DFT results

[HSE06] As₂Te₁.₅Se₁.₅ [#12], chemically disordered alloy: computed electronic band gap = 0.9 eV [expt.: undoped As2Te1.5Se1.5 (alloy, amorphous): optical gap 0.94 eV (optical absorption edge)]
[HSE06] KGaW2O8 [P-3m1]: computed electronic band gap = 6.3 eV
[HSE06] Pb₅Zr₄TiO₁₅ [#8]: computed electronic band gap = 4.0 eV
[r²SCAN] defect stannite ZnIn₂Se₄ [#121]: computed electronic band gap = 1.3 eV [expt.: ZnIn2Se4 (I-42m): band gap 1.82 eV (film, 293 K, optical absorption)]